DFT results

SnGaBa2N (P2_1/m) by r2SCAN+rVV10 -> bulk modulus 42 GPa
InV3C2 (P6_3/mmc) by DFT-r2SCAN -> bulk modulus 179 GPa
Ni2ScYSb2 (Pm) by DFT-r2SCAN -> bulk modulus 104 GPa
AlCrSi (Fdd2) by DFT-r2SCAN -> bulk modulus 167 GPa
BiSr (P6_3/mmc) by r2SCAN+rVV10 -> bulk modulus 34 GPa
Sn2Ga2Au5 (P-1) by DFT-r2SCAN -> bulk modulus 89 GPa
ZnRh2Mo (I4/mmm) by DFT-PBEsol -> bulk modulus 253 GPa
Ag5Sn (R32) by PET-MAD-S 1.6 (machine-learned potential) -> bulk modulus 85 GPa
KGa(SeO3)2 (Pnma) by DFT-r2SCAN -> bulk modulus 45 GPa
TiCrSe4 (P2/m) by r2SCAN+rVV10 -> bulk modulus 37 GPa
scheelite-type barium tungsten oxide (I4_1/a) by BEEF-vdW -> bulk modulus 51 GPa [expt.: bulk modulus = 52 GPa (scheelite, 300 K, powder x-ray diffraction under pressure)]
Cu2ZnGeTe3Se (P1), P1 order with 42% unlike pairs by SevenNet-l3i5 (machine-learned potential) -> bulk modulus 52 GPa
Al2MgSiN4 (Pmn2_1) by r2SCAN+rVV10 -> bulk modulus 201 GPa
RhRuCaAs2 (I-4m2) by optB88-vdW -> bulk modulus 76 GPa
LaScZn4 (P6/mmm) by DFT-PBEsol -> bulk modulus 75 GPa
body-centered tetragonal indium metal by optB88-vdW -> bulk modulus 35 GPa [expt.: bulk modulus = 41.1 GPa (tetragonal, 298 K)]
BaAu2GeSe2S2 (C2) by r2SCAN+rVV10 -> bulk modulus 36 GPa
CdCsP (P6_3/mmc) by PBEsol+D3(BJ) -> bulk modulus 36 GPa
In2Pd3Zr (P-3m1) by DFT-r2SCAN -> bulk modulus 143 GPa
Sm6Ge2RuS14 (P3) by DFT-r2SCAN -> bulk modulus 65 GPa
TiGe7O16 (Cmmm) by DFT-r2SCAN -> bulk modulus 248 GPa
MoTiTaS6 (P3m1) by rVV10 -> bulk modulus 53 GPa
La4SbS3 (Pmmm) by r2SCAN+rVV10 -> bulk modulus 76 GPa
Ga2Al2As2O9 (Pbam) by DFT-r2SCAN -> bulk modulus 116 GPa
AuIrCa2N (P4/mmm) by DFT-r2SCAN -> bulk modulus 93 GPa
AlCu3Ca2 (P6_3/mmc) by DFT-r2SCAN -> bulk modulus 66 GPa
Ba2PI (P-3m1) by DFT-PBEsol -> bulk modulus 27 GPa
FeCoO3 (Pnma) by r2SCAN+U -> bulk modulus 221 GPa
Zr2V2MoIr (Cmcm) by PET-OMAD-S (machine-learned potential) -> bulk modulus 171 GPa
HoH3 (P-3c1) by DFT-r2SCAN -> bulk modulus 87 GPa [expt.: bulk modulus = 87 GPa (compression in silicone oil)]
SnNbHf (Cmce) by DFT-r2SCAN -> bulk modulus 135 GPa
palladium(IV) oxide (P-3m1) by r2SCAN+rVV10 -> bulk modulus 85 GPa